DFT results

crystal & symmetry & case & lab value & functional & remark & result \\
\hline
orthorhombic Zr3Ir3Bi2Sb & Imm2, no. 44 & - & - & r²SCAN+D4 & - & volume 21.7 Å³/atom \\
orthorhombic Li3CuO2 & Pnnm, no. 58 & - & - & r²SCANh & - & energy of formation -1.59 eV/atom \\
ZrTiO4 & C2/m & -1% biaxial strain in the (001) plane & - & DFT-PBE & doubtful & hole mass (harmonic mean over directions) 2.093 m_e \\
FeOCl-type HfNCl & - & - & - & r²SCAN+D4 & - & volume 19.6 Å³/atom \\
Cs3LiF4 & I-43m & - & - & hybrid DFT (HSE06) & - & theoretical band gap 7.68 eV \\
cubic BaAgCoF6 & F-43m, no. 216 & - & - & r²SCAN+U & - & energy of formation -2.64 eV/atom \\
orthorhombic AlC2N & Pmm2, no. 25 & - & - & DFT-PBEsol & - & theoretical band gap 0.00 eV \\
Pd3Tl2Se2 & R-3m & - & - & DFT (r2SCAN) & - & energy of formation -0.40 eV/atom \\
KBaIr2Ge6 & P4mm & - & - & DFT (r2SCAN) & - & volume 20.9 Å³/atom \\
tetragonal BaMgGa3 & I-4m2, no. 119 & - & - & DFT (r2SCAN) & - & width of the hyperbolic range of photon energy 0.00 eV; chroma C* 2; lightness L* 80; redness a* 0.00; yellowness b* -2; least plasma energy over polarisations 3.25 eV \\
NiMnTe & P4/nmm & - & - & DFT (r2SCAN) & - & energy of formation -0.21 eV/atom \\
hexagonal Ca3As2P & P-62m, no. 189 & - & - & r²SCAN+rVV10 & - & density 3.30 g/cm³; energy above competing phases -1 meV/atom; cohesive energy 4.01 eV/atom \\
trigonal MnBr2 & P-3m1, no. 164 & double counting: following, kelvin: 600 & MnBr2 (P-3m1): band gap = 5.1 eV (film, 2 layers, 1.7 K, scanning tunnelling spectroscopy) & PBEsol+DMFT at 600 K, paramagnetic & - & gap of the paramagnet by DMFT 4.4 eV; paramagnet's largest lasting local moment along one axis by DMFT 4.9 μB; largest instantaneous local moment along one axis by DMFT 4.87 μB \\
trigonal Sr2H3I & P-3m1, no. 164 & - & - & r²SCAN+rVV10 & - & change of the mean refractive index with pressure 14.97 10⁻³ per GPa; largest stress-optic coefficient 14.84 per TPa; largest acousto-optic figure of merit for longitudinal sound 10.8 10⁻¹⁵ s³/kg; largest Brillouin figure n⁷p²/ρv 293.2 10⁻⁹ m² s/kg \\
triclinic Al2Si4O11 & P1, no. 1 & - & - & DFT (r2SCAN) & - & electronic permittivity by r2SCAN 2.43 \\
2H-SnS2 & - & -1% (0001) biaxial strain & unstrained SnS2 (berndtite (beta), P-3m1): density = 4.46 g/cm³; unstrained SnS2 (trigonal layered, P-3m1): a = 3.646, c = 5.893 Å (single crystal, single-crystal XRD) & PBE+D3(BJ) & - & lattice constant a 3.631 Å; lattice constant c 5.842 Å; density 4.551 g/cm³; mean distance to the nearest neighbour 2.573 Å; shortest distance from S to its first shell of neighbours 2.573 Å; longest distance from S to its first shell of neighbours 2.573 Å \\